| Crystal | Symmetry | System | Theory | Remark | Result | measured |
|---|---|---|---|---|---|---|
| RbNaVTe3 | Cmcm | - | r2SCAN+rVV10 | - | occupation n_4p per Rb atom 6.0; centroid of the occupied Rb 4p PDOS (E_VBM = 0) -11.49 eV; occupation n_3d per V atom 3.8; centroid of the occupied V 3d PDOS (E_VBM = 0) -1.64 eV; occupation n_5s per Te atom 1.8; centroid of the occupied Te 5s PDOS (E_VBM = 0) -10.49 eV | - |
| KCeCdBr₆ | P3̄1c, no. 163 | - | r2SCAN+U | - | saturation magnetic polarisation J_s 0.035 T | - |
| KTaF₆ | Fm3̄m, no. 225 | on the lattice of TlTaF6 | PBEsol | without LO-TO splitting | highest optical phonon frequency at Γ 672 cm^-1 | - |
| CsK3Mg2Sn2 | Pm | - | r2SCAN | - | electron density-of-states effective mass 0.39 m₀; N_C (300 K) 6e+18 cm⁻³; gap to the next-higher conduction band 0.24 eV; hole eff. mass 1.6 m₀; valence-band density-of-states effective mass 2.9 m₀; valence band effective density of states N_v at room temperature 1.2e+20 cm⁻³ | - |
| Ba2CaMgAl2F14 | C2/c | - | r2SCAN | - | constant-volume specific heat (Cv, 298 K) 0.620 J/g·K | - |
| RhGaAl₂ | Cmcm, no. 63 | - | r2SCAN | - | dip position in the reflection spectrum 500 nm; reflectivity at the dip 49 % | - |
| InBiS₂ | R3̄m, no. 166 | +2.4% biaxial strain in the (0001) plane | LDA (VWN) | - | electronic density of states near the Fermi level (within about 0.2 eV) 0.157 states/eV per atom; mean Fermi velocity ⟨v_F⟩ 10.29 10⁵ m/s | - |
| wurtzite BP | - | - | r2SCAN | - | mean atomic volume 11.7 Å³/atom | BP (F-43m): volume = 11.68 Å³/atom (diffraction) |
| PdAsP | Pbcn, no. 60 | - | r2SCAN | - | G 52 GPa; elastic modulus (E) 135 GPa | - |
| SnTl₂Se₂O₈ | R3̄m, no. 166 | - | HSE06+BSE | - | exciton binding energy (lowest direct state) 0.652 eV; lowest bright exciton energy 3.916 eV; RI at 589 nm (incl. excitons) 2.248 | - |
| NbPt2 | Immm | - | HISS | - | lowest zone-centre optic mode frequency (negative when imaginary) 111.1 cm^-1 | - |
| C₂H₈Co₃O₁₀S₂ | P2₁/c, no. 14 | - | HSE06 | - | calculated bandgap 4.45 eV | - |